Simulation summary

Ti3NbC (Pm-3m); PET-OMat-S (machine-learned potential); average volume per atom 15.2 Å³ per atom
HfAl2F8 (C2/m), +2% equibiaxial strain in (010); HSE06; average volume per atom 14.0 Å³ per atom
LaBiSe (P4/nmm); r2SCAN+rVV10; average volume per atom 29.3 Å³ per atom
Hf4BC3 (Pm-3m), +2.4% uniaxial deformation along [111]; PBEsol; average volume per atom 12.7 Å³ per atom
SrGaBi2 (P4/mmm); r2SCAN+rVV10; average volume per atom 29.1 Å³ per atom
Cu2HgSnTe2Se2 (Fmm2); AM05; average volume per atom 27.1 Å³ per atom
zircon-type LuPO4 (I41/amd), at 16 GPa; PBEsol; average volume per atom 10.5 Å³ per atom [experiment: LuPO4 (I41/amd) at ambient pressure: volume = 11.40 Å³/atom (diffraction)]
Co5Pt (P4/mmm); r²SCAN; average volume per atom 11.7 Å³ per atom
ordered NaBa0.5Sr0.5Bi (P-4m2); HISS; average volume per atom 41.1 Å³ per atom
Co2Be9Si (P-4m2); r²SCAN; average volume per atom 8.1 Å³ per atom
Sn3Ta7O20 (C2/c); r²SCAN; average volume per atom 12.9 Å³ per atom
TiFe4Si3 (P4/mmm); r²SCAN; average volume per atom 10.7 Å³ per atom